First-principles data

Nb$_{2}$Fe$_{3}$Sn$_{2}$ (R3m)
functional: BEEF-vdW
average volume per atom: 15.9 A^3/atom

delta-Cd(IO$_{3}$)$_{2}$
functional: r2SCAN+rVV10
average volume per atom: 15.5 A^3/atom
experiment: volume = 15.86 Å³/atom (diffraction)

As$_{2}$TeS$_{2}$ (C2)
functional: r2SCAN+rVV10
average volume per atom: 27.6 A^3/atom

NbZr$_{3}$C$_{4}$ (Pmmm)
functional: DFT-PBEsol
average volume per atom: 12.2 A^3/atom

inverse weberite MnGaF$_{5}$·2H$_{2}$O
functional: r2SCAN+U
average volume per atom: 10.3 A^3/atom

Sr$_{2}$IrAl$_{2}$ (C2/m)
functional: DFT-r2SCAN
average volume per atom: 26.6 A^3/atom

Y$_{2}$ZnCo$_{2}$(CN)$_{12}$ (P1), spin-unpolarized
functional: DFT-r2SCAN
average volume per atom: 22.1 A^3/atom

Cd$_{5}$ZnSe$_{3}$Te$_{3}$ (P3m1)
functional: DFT-PBEsol
average volume per atom: 30.0 A^3/atom

LaBiMgSiO6 (R3)
functional: DFT-r2SCAN
average volume per atom: 11.1 A^3/atom

Pt$_{3}$Sn$_{5}$Ge (I-4m2)
functional: DFT-r2SCAN
average volume per atom: 21.9 A^3/atom

BaSiF$_{6}$ (R-3m)
functional: DFT-r2SCAN
average volume per atom: 13.1 A^3/atom
experiment: volume = 13.08 Å³/atom (diffraction)

W3SiGe5 (C2)
functional: r2SCAN+D3(BJ)
average volume per atom: 14.6 A^3/atom

Mg$_{3}$TiPt$_{2}$ (Fd-3m)
functional: DFT-r2SCAN
average volume per atom: 17.8 A^3/atom

Y$_{3}$Zr$_{2}$N$_{4}$ (C2/m)
functional: DFT-r2SCAN
average volume per atom: 15.3 A^3/atom

Sr$_{2}$AgAs (Fm-3m)
functional: r2SCAN+rVV10
average volume per atom: 27.5 A^3/atom

Ta$_{4}$V$_{2}$FeRu (P4/mmm)
functional: DFT-PBEsol
average volume per atom: 14.9 A^3/atom

Y$_{2}$Ga$_{2}$Se (R-3m)
functional: DFT-r2SCAN
average volume per atom: 22.3 A^3/atom

delafossite CuInO2 (R-3m), -0.75% uniaxial strain along [11-20]
functional: AM05
average volume per atom: 13.7 A^3/atom
experiment: unstrained CuInO2 (R-3m): volume = 13.60 Å³/atom (diffraction)

TaCl5 (C2/m)
functional: DFT (LDA)
average volume per atom: 24.0 A^3/atom
experiment: volume = 26.38 Å³/atom (193 K, diffraction)

Co$_{2}$O(PO$_{4}$) (C2/c)
functional: DFT-r2SCAN
average volume per atom: 10.7 A^3/atom

Hg3SeTe2 (Imm2)
functional: DFT-r2SCAN
average volume per atom: 33.4 A^3/atom

Cu3Ti-type Cu$_{3}$Sn
functional: DFT-r2SCAN
average volume per atom: 14.0 A^3/atom
experiment: volume = 14.05 Å³/atom (diffraction)

Au4AgSn3 (Pmm2), -1% uniaxial strain along [001]
functional: optB88-vdW
remark: doubtful: it relaxed to a cell whose proportions differ from the given one's by over 8%
average volume per atom: 23.3 A^3/atom

CaAg3Al3 (P21/m)
functional: DFT-r2SCAN
average volume per atom: 18.9 A^3/atom

Cu$_{2}$PdZn$_{3}$ (P4/mmm)
functional: DFT-PBEsol
average volume per atom: 12.8 A^3/atom

Ba$_{2}$ZrTiO$_{6}$ (Fm-3m)
functional: rigid-ion Morse (force field)
average volume per atom: 13.7 A^3/atom

CsAuCaTe$_{2}$ (Cmme)
functional: DFT-HSE06
average volume per atom: 41.4 A^3/atom

Ti$_{6}$CuBi$_{2}$ (P-62m)
functional: DFT-r2SCAN
average volume per atom: 18.6 A^3/atom

Sc2NiZn3 (R-3m)
functional: DFT-r2SCAN
average volume per atom: 15.7 A^3/atom

VSn (P6/mmm)
functional: DFT (LDA)
average volume per atom: 19.0 A^3/atom

paraelectric BaAl$_{2}$O$_{4}$, -1.5% uniaxial strain parallel to [0001]
functional: MACE-MPA-0 (machine-learned potential)
average volume per atom: 15.4 A^3/atom
experiment: unstrained BaAl2O4 (P6322): volume = 14.82 Å³/atom (diffraction)

MgFe$_{3}$O$_{5}$ (Cmcm)
functional: DFT-PBEsol
remark: not the ground state; doubtful
average volume per atom: 9.3 A^3/atom